First-principles data

compound & symmetry & system & method & bulk elastic modulus [GPa] & lab value \\
\hline
trigonal NbHf₂C₂N & #156 & - & r2SCAN & 270 & - \\
trigonal Hg₂CdCa₃ & #164 & - & PBEsol & 40 & - \\
tetragonal TaTiGe₂ & #123 & - & PBEsol & 143 & - \\
ZnTe & F-43m & - & LDA & 56 & bulk modulus = 51 GPa \\
trigonal Sn₂SrSi₂ & #164 & - & PBEsol & 45 & - \\
monoclinic NdSbO₄ (neodymium orthoantimonate) & #14 & - & r2SCAN & 157 & - \\
trigonal Cs₂PtF₆ (caesium hexafluoroplatinate(IV)) & #164 & - & r2SCAN+rVV10 & 31 & - \\
tetragonal Al₂AcSi₂ & #129 & - & r2SCAN & 74 & - \\
NaCl-type barium monotelluride & - & (110) in-plane biaxial strain of +1% & PBEsol & 30 & BaTe (Fm-3m): bulk modulus = 29.4 GPa (high-pressure x-ray diffraction) \\
monoclinic MgSiO₃ (magnesium metasilicate) & #12 & - & SevenNet-l3i5 (machine-learned potential) & 150 & MgSiO3 (Pnma): bulk modulus = 264 GPa (Brillouin scattering) \\
antifluorite dipotassium telluride & - & - & PET-OMAD-S (machine-learned potential) & 13 & - \\
orthorhombic Ti₂ZrC₃ & #71 & - & PET-OMAD-S (machine-learned potential) & 241 & - \\
tetragonal AlBN₂ & #115 & - & PBEsol & 267 & - \\
rhombohedral AlInNSb & #160 & - & PBEsol & 71 & - \\
cubic Al₄YGd & #216 & - & r2SCAN & 83 & - \\
orthorhombic Be₂MgO₃ & #36 & - & r2SCAN & 186 & - \\
EuCuZnP2 & P3m1 & - & r2SCAN & 82 & - \\
hexagonal Ga₂Mg & #194 & - & PBE & 49 & - \\
cubic Be₂Ge & #225 & - & PBEsol & 98 & - \\
SrGaGeH & P3m1 & - & PBEsol & 52 & - \\
rhombohedral CuZn & #166 & - & PBEsol & 136 & CuZn (Pm-3m): bulk modulus = 116.2 GPa (from measured elastic constants) \\
rock-salt LiBr & Fm-3m & - & PBE & 26 & bulk modulus = 24.7 GPa \\
monoclinic ZnMg₃F₈ & #12 & - & SevenNet-0 (machine-learned potential) & 88 & - \\
trigonal AlSrGeH & #156 & - & PBEsol & 53 & - \\